* AsBaS2 (space group P21/c, monoclinic): r2SCAN+rVV10 As NQCC (absolute value) 123 MHz, highest ν_NQR(As) 65.2 MHz
* GaPt5Sn (space group P4/mmm, tetragonal): r2SCAN rigidity modulus 68.6 GPa, Young's modulus 184 GPa, Poisson's coefficient ν 0.34, ρ 16.4 g/cc, inverse volume compressibility 197 GPa, Ranganathan–Ostoja-Starzewski anisotropy index 0.62
* Ge2LuMn2 (space group I4/mmm, tetragonal): PBEsol+SOC DOS within ~0.2 eV of EF 0.690 states/eV per atom, maximum site-projected spin moment 2.374 μ_B, maximum absolute local orbital moment 0.014 μ_B; vs measured: ordered moment 2.32 μB (polycrystal, for Mn, 2 K, neutron powder diffraction)
* CuNi2Pt2Ru3 (space group I4mm, tetragonal): WC calculated VBM–CBM gap 0.00 eV
* K2Eu2BiSb (space group P4mm): r2SCAN+rVV10 atomic volume 41.8 Å3/atom
* Al2O3, arsenic hopping between interstitial positions, corundum, 1- charge state: RPA+ on HSE06's orbitals (remark: this method missed its lab check) barrier to long-range migration in 3D 1.38 eV
* Ti5Cr3N8 (space group P4mm): r2SCAN B0 279 GPa
* K3O9U2Y (space group P-3m1, trigonal): r2SCAN convex hull distance ΔE_hull 9 meV/atom, crystal binding energy relative to isolated atoms 5.99 eV per atom, ρ 5.81 g/cc, formation energy E_f calculated with spin–orbit coupling (SOC) -3.144 eV per atom
* CuGeNb (space group P4/nmm, tetragonal): r2SCAN ρ × λ (worst axis) 38.0 ×10⁻¹⁶ Ω m²
* Bi2Sr3 (space group R-3, rhombohedral), n-type carriers: HSE06+SOC thermopower at 600 K for a doping level of 1e+18 cm⁻³ 8 μV K⁻¹, thermopower at 600 K for a doping level of 1e+19 cm⁻³ -203 μV K⁻¹, thermopower at 600 K for a doping level of 1e+20 cm⁻³ -101 μV K⁻¹, thermopower at 600 K for a doping level of 1e+21 cm⁻³ -42 μV K⁻¹
* UCoGa5 (space group P4/mmm), +1% uniaxial strain along [001]: PBEsol frequency of the lowest Γ-point optical mode (negative values denote imaginary frequencies) 105.1 cm-1
* AgCsF4Rb (space group Cmcm, orthorhombic): r2SCAN DOS at EF 0.092 per eV per atom